Simulation summary

crystal; symmetry; system; theory; remark; result; measured
Cu6YSi2; P4/mmm; -; r2SCAN; -; "stiffness matrix element C11 233 GPa; stiffness matrix element C12 47.4 GPa; stiffness matrix element C13 118 GPa; stiffness matrix element C33 199 GPa; stiffness matrix element C44 87.7 GPa; stiffness matrix element C66 36.0 GPa"; -
LaY2NC2; P-3m1; -; r2SCAN; -; bulk modulus B0 122 GPa; -
trirutile Ta2ZnO6; -; -; r2SCAN; -; "Zn RMS displacement per axis at 298 K 0.086 angstrom; Ta RMS displacement per axis at 298 K 0.077 angstrom; O RMS displacement per axis at 298 K 0.076 angstrom"; -
Cu2InBTe4; I-4; -; WC; -; hole eff. mass (directional harmonic avg.) 0.148 m0; -
SnPd2Ti; P4/mmm; -; PBEsol; -; "direction-averaged ρλ 17.05 10⁻¹⁶ Ω m²; resistivity–mean free path product in the basal plane 13.43 10⁻¹⁶ Ω m²; c-axis resistivity scaling figure of merit (ρ0λ) 37.02 10⁻¹⁶ Ω m²; νH 0.383; longitudinal wave speed cL in a polycrystal 4.537 km s⁻¹; aggregate shear-wave velocity VS 1.974 km s⁻¹"; -
Gd4GeO8; Pnma; -; r2SCAN; -; magnetization M 0.00 μB per atom; -
D019 ZrNi3; P63/mmc; -; r2SCAN; -; volume 12.8 A^3/atom; volume = 13.27 Å³/atom (diffraction)
YbNaF4; P1; -; r2SCAN; -; splitting between the highest spin-up and highest spin-down valence states 0.98 eV; -
α-V3S(100) contact on zircon-type HfSiO4(110); -; -; r2SCAN+rVV10 with HSE06 band edges; this method failed a lab check: a barrier's change between two metals on one substrate; "barrier height ΦBn 2.09 eV; barrier height ΦBp 5.20 eV"; -
In3SbS6; P21/m; -; r2SCAN+rVV10; -; "calculated direct-gap volume deformation potential aV 0.02 eV; hydrostatic bulk modulus 31.0 GPa"; -
PaNdBa2As4; P2/m; -; r2SCAN+rVV10 shifted to the HSE06 gap; -; "refractive index n (λ → ∞) 3.64; high-frequency relative permittivity 13.2; index of refraction at 589 nm 3.36; double refraction at long wavelengths 0.243; 589 nm birefringence 0.300; threshold energy for direct absorption of 1 per micrometer 0.64 eV"; -
MnCu2Tl2S4; C2/m; -; HSE06; -; calculated electronic band gap 0.00 eV; -
AlNiCoSc2; Imm2; -; r2SCAN; -; "stiffness matrix element C11 198 GPa; stiffness matrix element C12 98.8 GPa; stiffness matrix element C13 85.5 GPa; stiffness matrix element C22 169 GPa; stiffness matrix element C23 63.6 GPa; stiffness matrix element C33 233 GPa"; -
In5AgO8; F-43m; -; HSE06; -; calculated electronic band gap 0.30 eV; -
VMgN2; R-3m; -; r2SCAN; -; "density of states N(E) averaged over approximately EF ± 0.2 eV 0.604 states/eV per atom; average electron speed at the Fermi level 2.895 10⁵ m/s; isotropically averaged Drude plasma energy 4.430 eV; intraband plasma energy for polarisation parallel to the basal plane 5.228 eV; ħω_p,c 2.051 eV; direction-averaged ρλ 8.609 10⁻¹⁶ Ω m²"; -
Ca6Pd5Au; Immm; -; r2SCAN; -; average imaginary part of the interband relative permittivity (800–2500 nm) 39; -
Hf3Ba4O10; I4/mmm; -; MACE-MPA-0+D3(BJ) (machine-learned potential); -; lowest Γ-point phonon frequency excluding acoustic modes (imaginary reported as negative) 50.93 cm⁻¹; -
Ag5InCl12; P-1; -; r2SCAN+rVV10; -; "Ag–Cl nearest-neighbor distance 2.47 angstrom; In–Cl nearest-neighbor distance 2.49 angstrom"; -
CrMn3As4; P2/m; -; r2SCAN; -; "saturation magnetisation μ_0M_s 1.20 T; spin polarization at EF 24 %"; -
ZnAg3Ba2Sb4; P-4m2; -; r2SCAN+rVV10; -; density of states at the Fermi level with spin-orbit coupling 0.17 per eV per atom; -
V2SrO6; Pnma; electron carriers; HSE06 with spin–orbit coupling; The electrons are so heavy that they may hop rather than move in bands, which the calculation assumes; "Seebeck coefficient at 600 K and a carrier concentration of 1e+18 cm⁻³ -879 μV/K; Seebeck coefficient at 600 K and a carrier concentration of 1e+19 cm⁻³ -680 μV/K; Seebeck coefficient at 600 K and a carrier concentration of 1e+20 cm⁻³ -482 μV/K; Seebeck coefficient at 600 K and a carrier concentration of 1e+21 cm⁻³ -281 μV/K"; -
Al2Mg2S2Se3; P-3m1; -; rVV10; -; lowest Γ-point phonon frequency excluding acoustic modes (imaginary reported as negative) 38.61 cm⁻¹; -
MgYSn2; P4/mmm; -; r2SCAN; -; "density of states N(E) averaged over approximately EF ± 0.2 eV 0.435 states/eV per atom; average electron speed at the Fermi level 7.468 10⁵ m/s"; -
Ta8N; P42/mnm; -; r2SCAN; -; bulk modulus B0 225 GPa; -